Calculated properties

scandium ruthenium aluminum germanide (Sc3RuAl3Ge2) (P-62m); DFT (r2SCAN); bulk modulus B: 112 GPa
SnCd4Se5 (I-4); MACE-MPA-0 (machine-learned potential); E_f: -0.53 eV/atom
Al5As3S3 (Pmm2), antisite As on the S sublattice (As_S), 2h site at (0.5, 0.34, 0.27), under the most favorable growth conditions for the defect; r2SCAN with HSE06 band edges; defect formation enthalpy with the Fermi energy at midgap: 0.78 eV
F-43m AlAs(110) on P31c Si3N4(10-10); r2SCAN+rVV10; work per unit area to separate the interface into two free surfaces: 1.68 J/m2; shortest distance across the interface: 1.91 Å; interface dipole: 1.60 eV
ScPtSi3 (Cmmm); DFT (r2SCAN); ρ: 6.37 g/cm^3
Cd2ZnTe2Se (Cmc2_1); r2SCAN+rVV10; shear modulus G: 17 GPa; elastic modulus: 45 GPa
hexagonal LiO, +3% [0001]/[11-20] shear strain; DFT-PBEsol (remark: without LO-TO splitting); top zone-centre optical mode: 825 cm⁻¹; vs experiment: unstrained LiO (P63/mmc): highest zone-centre phonon 790 cm⁻¹ (powder, Raman)
Au2SiTe4 (I-42m), (101) surface, 10.4 Å thick film; DFT-PBEsol; E_surf: 0.27 J/m2
lanthanum actinium magnesium oxide (LaAcMgO4) (Cmcm); r2SCAN shifted to the HSE06 gap; long-wavelength refractive index: 2.03; electronic dielectric constant: 4.11; refractive index n (λ = 589 nm): 2.06; long-wavelength birefringence: 0.070; birefringence value (Δn) at λ = 589 nm: 0.072; Abbe value: 39
chromium manganese oxide (Cr3Mn3O8) (C2/m); hybrid DFT (HSE06) (remark: not the ground state); computed maximum gap around the Fermi energy: 2.100 eV; computed occupied-unoccupied gap: 2.100 eV; maximum spin magnetic moment on a single atom: 4.240 μ_B
intermetallic Mg4In5Ga (P-1); DFT (r2SCAN); ρ: 5.46 g/cm^3; E_hull (compound itself excluded from the hull): 40 meV atom⁻¹; E_coh per atom: 2.26 eV/atom; DOS at EF: 0.37 per eV per atom
ScNbN (P4/mmm); DFT-PBEsol; ρ: 6.18 g/cm^3; E_hull (compound itself excluded from the hull): 95 meV atom⁻¹; DOS at EF: 0.63 per eV per atom
Nd2BiN (P4/nmm); r2SCAN+SOC (remark: The undoped crystal's own electrons and holes change the coefficient by 10 μV/K or more up to 10²⁰ per cm³ at 300 K, up to 10²¹ at 600 K and up to 10²¹ at 900 K, and the second set's often at heavier doping and lower temperature too. Those values, of which some even have their sign reversed, hang on the overlap, and on giving electrons and holes the same relaxation time. r2SCAN can close a real gap. In the DFT code and without spin-orbit coupling, HSE06 gives these bands no gap); undoped thermopower at 300 K with ∇T along a: -18 uV/K; undoped thermopower at 600 K with ∇T along a: -45 uV/K; undoped thermopower at 900 K with ∇T along a: -64 uV/K; Seebeck coefficient Sc of the undoped material at 300 K: 64 uV/K; Seebeck coefficient Sc of the undoped material at 600 K: 89 uV/K; Seebeck coefficient Sc of the undoped material at 900 K: 102 uV/K
strontium lanthanum niobium oxide (Sr2LaNbO6) (C2/m); r2SCAN shifted to the HSE06 gap; index of refraction along b at a wavelength of 589 nm: 2.05; refractive index at 589 nm for light polarized at 14° to a: 2.06; principal index of refraction at λ = 589 nm with vibration direction 48° from c: 2.08
La2Sc2HfZrPt4 (C222); DFT (r2SCAN); a-axis lattice constant: 6.476 Å; b: 10.98 Å; cell length c: 6.478 Å; ρ: 10.23 g/cm^3; average distance from each atom to its closest neighbor: 2.837 Å; shortest Pt–neighbor distance in the first coordination shell: 2.661 Å
strontium aluminum titanium oxide (Sr3AlTi2O9) (P-3m1); DFT (r2SCAN); R(450 nm): 14 %; R(550 nm): 12 %; R(633 nm): 10 %; R(650 nm): 10 %
intermetallic Ag5Cu2Au (Amm2); MACE-MPA-0 (machine-learned potential); mean atomic volume: 16.6 Å³ per atom
BaSnS3 (Pnma), Sn on S's site, site 4c at 0.47 0.25 0.1; r2SCAN+rVV10 with HSE06 band edges; trap level Et − Ev (2+/4+): 0.65 eV; trap depth Ec − Et (2+/4+): 1.04 eV; trap level Et − Ev (1-/0): 1.48 eV; trap depth Ec − Et (1-/0): 0.20 eV; trap level Et − Ev (2-/1-): 1.62 eV; trap depth Ec − Et (2-/1-): 0.06 eV
1L WSSe (S side down) supported on TiS2; r2SCAN+rVV10; Wad (unrelaxed): 0.282 J/m2; interfacial separation d_int: 3.29 Å; work function Φ of the contact: 5.98 eV; VL shift on addition of the two-dimensional layer: -0.939 eV
BaF2 (111) (Fm-3m)/NaF (100) (Fm-3m) interface; r2SCAN+rVV10; work per unit area to separate the interface into two free surfaces: 0.333 J/m2; shortest distance across the interface: 2.33 Å; interface dipole: -0.0107 eV
intermetallic Ni5Ir (C2/m); DFT (r2SCAN); magnitude of the Ni spin magnetic moment with spin-orbit coupling: 0.86 μ_B; magnitude of the Ir spin magnetic moment with spin-orbit coupling: 0.79 μ_B; net spin magnetisation including spin-orbit coupling: 4.77 μB per formula unit
rubidium ruthenium hydride (Rb3RuH7) (Fmm2); r2SCAN shifted to the HSE06 gap; direct absorption edge (α = 1 μm⁻¹): 4.43 eV; computed absorption edge offset above Eg: 0.45 eV; direct absorption edge (α = 10 μm⁻¹): 5.43 eV; α_dir(589 nm): 0.00 per μm; ideal solar conversion efficiency of a 0.5 micron thick PV cell without phonon-assisted absorption: 0.0 %
GaIn4P2As3 (I-4m2); PET-MAD-S 1.6 (machine-learned potential); Hill shear modulus: 31.09 GPa; VRH-averaged elastic modulus E: 79.75 GPa; elastic stiffness coefficient c11: 106.6 GPa; elastic stiffness coefficient c12: 27.39 GPa; elastic stiffness coefficient c13: 47.66 GPa; elastic stiffness coefficient c33: 92.51 GPa
VBr3 (P-1), at 600 K; r2SCAN+U+rVV10; phonon frequency below which 50% of the heat is carried for a grain size of 100 nm: 41 cm⁻¹; phonon frequency below which 90% of the heat is carried for a grain size of 100 nm: 106 cm⁻¹
Gd3NCl6 (P-1); DFT (r2SCAN); electron effective mass for density of states calculations: 41 m_e; conduction band effective density of states Nc at 300 K: 6.6e+21 cm⁻³; energy separation to the next conduction band of the same spin: 0.01 eV; effective mass (holes): 10 m_e; hole density-of-states effective mass: 9.1 m_e; valence band effective density of states Nv at 300 K: 6.9e+20 cm⁻³
magnesium vanadium oxide (MgV2O6) (Amm2); DFT (r2SCAN); C11: 216 GPa; C12: 30.2 GPa; C13: 24.3 GPa; C22: 137 GPa; C23: 51.2 GPa; C33: 79.8 GPa
Ga2AsP (112) (P-4m2) [zincblende (110)]/CuInS2 (110) (I-42d) interface, coincidence cell 2; r2SCAN+rVV10; work per unit area to separate the interface into two free surfaces: 1.55 J/m2; shortest distance across the interface: 2.24 Å; interface dipole: -0.0690 eV
OsSe2Br12 (C2/m); r2SCAN+rVV10; nearest-neighbour bond length d(Se–Br): 2.37 Å; nearest-neighbour bond length d(Os–Br): 2.48 Å
barium ruthenium oxide (BaRuO3) (P3m1); DFT (r2SCAN); mean atomic volume: 14.6 Å³ per atom; vs experiment: BaRuO3 (R-3m): volume 13.78 Å³/atom (diffraction)
strontium gallium protactinium iodide (SrGa2PaI8) (P2/m); r2SCAN+rVV10; principal component of the electric field gradient at the strontium site: 2.34 ×10²¹ V/m²; asymmetry parameter of the electric field gradient at Sr: 0.98; magnitude of e²qQ/h at the Sr site: 17.3 MHz; highest Sr NQR frequency: 2.64 MHz; principal component of the electric field gradient at the gallium site: 3.20 ×10²¹ V/m²; asymmetry parameter of the electric field gradient at Ga: 0.25
tantalum phosphide (Ta5P3) (Pnma); DFT (r2SCAN); ⟨q_Bader⟩(Ta): 0.97 e; ⟨q_Bader⟩(P): -1.62 e
amorphous SiO1.45N0.36/In2AsP; DFT (r2SCAN) (remark: a learned potential made the glass; this method failed its lab check); volumetric mass density of the gate dielectric: 2.407 g/cm^3; electronic dielectric constant of the gate insulator: 2.474